Simulation summary

With PET-OMat-S (machine-learned potential), we obtain for ZnPdTi2 in I4/mmm, no. 139 a cell volume per atom of 15.7 A^3/atom.

With MACE-MPA-0+D3(BJ) (machine-learned potential), we obtain for TiZnAg2S3Te in Cm, no. 8 a cell volume per atom of 23.2 A^3/atom.

Calculations on C10H7ClN2O2 in P2_1, no. 4 with r2SCAN+rVV10 yield a cell volume per atom of 10.1 A^3/atom. Experiment gives it a volume of 10.80 Å³/atom (296 K, diffraction).

Calculations on FeK4P2S8 in P-1, no. 2 with r2SCAN+rVV10 yield a cell volume per atom of 25.3 A^3/atom.

With PBEsol, we obtain for AlZn7Ba2 in P-4m2, no. 115 a cell volume per atom of 21.3 A^3/atom.

Calculations on BeSO4 in I-4 with AM05 yield a cell volume per atom of 12.2 A^3/atom. As measured, it has a volume of 11.59 Å³/atom (diffraction).

With PET-OMat-S+D3(BJ) (machine-learned potential), we obtain for ordered InP0.4As0.6 in Imm2, no. 44 a cell volume per atom of 27.3 A^3/atom.

Calculations on CuZn2GaTe4 in I-42m (+0.8% biaxial strain in the (100) plane) with optB88-vdW yield a cell volume per atom of 28.9 A^3/atom.